DFT results

Calculations on A15 trimolybdenum silicide (space group Pm-3n) with GGA-PBEsol (remark: doubtful) yield an electronic density of states near the Fermi level (within about 0.2 eV) of 0.491 states/eV per atom.
With r2SCAN+rVV10, we obtain for Th2TeI2 (space group R-3m) a net spin moment of 0.00 μB/atom.
Calculations on wurtzite CdTe (space group P63mc) with bond-order (force field) yield a compression modulus of 37 GPa. In the lab, CdTe (F-43m) shows a bulk modulus of 43.7 GPa.
Calculations on Hg2GeSe4 (space group I-4) with r2SCAN+rVV10 yield a Fröhlich electron–LO-phonon coupling constant α for the conduction band of 0.45, a large electron polaron binding energy of 6.9 meV, a hole Fröhlich coupling constant α of 1.06, an Eb of the large hole polaron of 16.5 meV, an ε_static (polaron model input) of 17.2 and an average energy of the polar LO modes of 15 meV.
Calculations on BiAg3O3 (space group I41) with r²SCAN yield a ρ_calc of 8.62 g/cc, a decomposition energy (negative if stable) of 3 meV/atom and an atomization energy per atom of 3.34 eV atom⁻¹.
Calculations on PtCaP (space group P-6m2) with linear response in PBEsol yield a dimensionless e-ph coupling constant of 0.59.
With r2SCAN+D4, we obtain for the (0001) surface of boron nitride (BN) (space group P63/mmc) a specific surface energy of 0.13 J/m².
With MACE-MPA-0 (machine-learned potential), we obtain for TiHfN2 (space group P4/nmm) (2 + 2 superlattice) a V/N of 10.8 Å³/atom.
With r²SCAN, we obtain for UCs4O5 (space group I4) a formation energy per atom of -2.36 eV atom⁻¹.
Calculations on Pb2RbCsBr6 (space group I-42m) with r2SCAN+rVV10 yield an electron band mass of 0.26 mₑ.
Calculations on VWGeSi3 (space group P4mm) with PET-OMat-S (machine-learned potential) (remark: without LO-TO splitting) yield a top zone-centre optical mode of 382 cm-1.
Calculations on MnNi2F8 (space group P-1) with r2SCAN+rVV10 yield a ρ_calc of 4.24 g/cc, a decomposition energy (negative if stable) of 84 meV/atom and an atomization energy per atom of 4.25 eV atom⁻¹.
With the Bethe-Salpeter equation (on r2SCAN's bands), we obtain for W2Ag3Rb7O8 (space group Cm) an Eb^BSE (lowest singlet exciton) of 0.628 eV, an energy of the first bright exciton relative to the lowest singlet exciton of 126 meV, an E(first non-dark singlet) − E(S1) of 0.000 meV, a total oscillator strength per unit volume of the lowest-energy bright exciton of 0.63 per nm³, a f_osc (first bright exciton, optimal polarization) of 1.9 per nm³ and an energy of the lowest singlet exciton relative to the lowest triplet of 481.0 meV.
Calculations on LaCuSb2 (space group P4/nmm) with r²SCAN yield a V/N of 25.2 Å³/atom.
With GGA-PBE, we obtain for sodium tetrahydroborate (NaBH4) (space group F-43m) a ρ_calc of 0.99 g/cc, a decomposition energy (negative if stable) of 17 meV/atom and an atomization energy per atom of 3.04 eV atom⁻¹. Experimentally, NaBH4 (face-centred cubic, Fm-3m) has a density of 1.074 g/cm³.
With r²SCAN, we obtain for zinc-blende BP (space group F-43m) (+0.75% biaxial strain in the (110) plane) a calculated Eg (direct) of 3.486 eV. In the lab, BP (F-43m) shows a smallest direct gap of 4.25 eV (film, photo- and electroreflectance).